Computed values

Q: What does r²SCAN+rVV10 give for trigonal GaSiIO6 (P312)?
A: The mh* (harmonic average over directions) is 0.868 m_e.

Task: estimate the r²SCAN+rVV10 shifted to the HSE06 gap result for triclinic C36H29N3O8 (P1).
Answer: calculated excess of the optical onset over the energy gap 0.21 eV, absorption threshold for vertical transitions at α = 10 μm⁻¹ 3.06 eV, direct-transition absorption coefficient α(589 nm) 0.00 per μm and maximum theoretical PV efficiency for a 0.5-micrometer-thick absorber (direct absorption only) 12.4 %

In experiments on CdTe (F-43m) at ambient pressure, the volume is 34.01 Å³/atom (diffraction).
Q: What does DFT-r2SCAN give for zinc-blende CdTe (under an applied pressure of 3 GPa)?
A: The V/N is 33.1 Å^3/atom.

Q: What does r²SCAN+rVV10 give for Ba3Sr3As4P2 (P-62m)?
A: The average electron effective mass is 0.31 m_e.

Task: estimate the the study of a defect (r²SCAN+rVV10, against HSE06's band edges) result for the H_i defect in tetragonal Li2AgAlAs2 (I-42d).
Answer: mid-gap defect formation energy in the most favourable chemical-potential limit 2.00 eV

Task: estimate the r²SCAN+U result for monoclinic double perovskite Sr2CrSbO6 (C2/m).
Answer: mean-field ordering temperature 7.1 K and Weiss temperature θW 0.50 K

Q: What does DFT-r2SCAN give for trigonal Ni2Al2Si (P3m1)?
A: The net spin moment is 0.00 Bohr magnetons per atom.

Q: What does DFT-r2SCAN give for Li4RhO4 (P-1)?
A: The Li–O nearest-neighbor distance is 1.91 Å and the Rh–O nearest-neighbor distance is 1.99 Å.

Task: estimate the DFT-HSE06 result for orthorhombic ordered AlAs0.4Sb0.6 (Imm2).
Answer: calculated band gap 1.58 eV

Q: What does DFT-HSE06 give for Ba2RhF8 (C2/m)?
A: The size of the largest magnetic moment inside any rhodium atomic sphere is 0.60 μB.

Task: estimate the DFT-r2SCAN result for tetragonal ordered Ba0.25Sr2.75AlO4F (P422).
Answer: highest LO frequency of the IR-active modes 823 1/cm

Q: What does DFT-PBEsol give for monoclinic Cu10InSn (C2/m) (remark: without LO-TO splitting)?
A: The highest optical phonon frequency at Γ is 240 1/cm.

Task: estimate the r²SCAN+rVV10 result for F-43m ZnSe(110) on Fd-3m Si(100), fit 4.
Answer: work of separation 1.20 J/m^2, closest atomic contact across the interface 2.34 Å and interface dipole (ID) -0.301 eV

Q: What does DFT-r2SCAN give for tetragonal SrHfRh2 (P4/mmm)?
A: The elastic constant C11 is 188 GPa, the elastic constant C12 is 71.9 GPa, the elastic constant C13 is 60.5 GPa, the elastic constant C33 is 175 GPa, the elastic constant C44 is 32.7 GPa and the elastic constant C66 is 39.9 GPa.

Task: estimate the DFT-r2SCAN result for orthorhombic TiNbGaAl (Pmmm).
Answer: g(EF) 0.53 per eV per atom

Q: What does DFT-r2SCAN give for tetragonal MoRh2Al (P4/mmm)?
A: The enthalpy of formation is -0.65 eV atom⁻¹.

Task: estimate the HSE06 with spin–orbit coupling result for electrons in fergusonite YNbO4 (C2/c).
Answer: Seebeck coefficient at 900 K and a carrier concentration of 1e+18 cm⁻³ -800 μV K⁻¹, Seebeck coefficient at 900 K and a carrier concentration of 1e+19 cm⁻³ -602 μV K⁻¹, Seebeck coefficient at 900 K and a carrier concentration of 1e+20 cm⁻³ -404 μV K⁻¹ and Seebeck coefficient at 900 K and a carrier concentration of 1e+21 cm⁻³ -210 μV K⁻¹

Task: estimate the DFT-r2SCAN result for monoclinic La2Pt4B (P21/m) (spin polarization neglected).
Answer: calculated density 12.58 g/cc, atomization energy per atom 6.31 eV atom⁻¹ and N(EF) 0.361 per eV per atom

Q: What does DFT-r2SCAN give for cubic Sr2FeGeO6 (Fm-3m)?
A: The Curie temperature (Tc) is 271 K, the mean-field ordering temperature is 367 K, the Weiss temperature θW is 367 K and the magnon bandwidth is 74 meV.

Q: What does DFT-r2SCAN give for tetragonal Y2Ni4ZnGe3 (P-4m2)?
A: The Y 4d PDOS per atom integrated over occupied states is 2.2, the band center ε_4d − EF of occupied Y states is -2.63 eV, the Ni 3d PDOS per atom integrated over occupied states is 8.9, the band center ε_3d − EF of occupied Ni states is -2.00 eV, the Zn 3d PDOS per atom integrated over occupied states is 9.9 and the band center ε_3d − EF of occupied Zn states is -7.39 eV.

Task: estimate the r²SCAN+rVV10 result for orthorhombic dicalcium silicide (001) on cubic magnesium selenide (100).
Answer: work of separation 0.80 J/m^2, closest atomic contact across the interface 2.61 Å and interface dipole (ID) -0.72 eV

Q: What does DFT (LDA) give for tetragonal TiCrN2 (P4/mmm)?
A: The V/N is 8.7 Å^3/atom.

Task: estimate the r²SCAN with spin–orbit coupling result for holes in rhombohedral Cs2LiAl3F12 (R-3m) (remark: The holes are so heavy that they may hop rather than move in bands, which the calculation assumes).
Answer: Seebeck coefficient at 600 K and a carrier concentration of 1e+18 cm⁻³ 892 μV K⁻¹, Seebeck coefficient at 600 K and a carrier concentration of 1e+19 cm⁻³ 694 μV K⁻¹, Seebeck coefficient at 600 K and a carrier concentration of 1e+20 cm⁻³ 496 μV K⁻¹ and Seebeck coefficient at 600 K and a carrier concentration of 1e+21 cm⁻³ 298 μV K⁻¹

Q: What does MACE-MPA-0 (machine-learned potential) give for orthorhombic Ba4CuAgO8 (Cmmm)?
A: The enthalpy of formation is -1.77 eV atom⁻¹.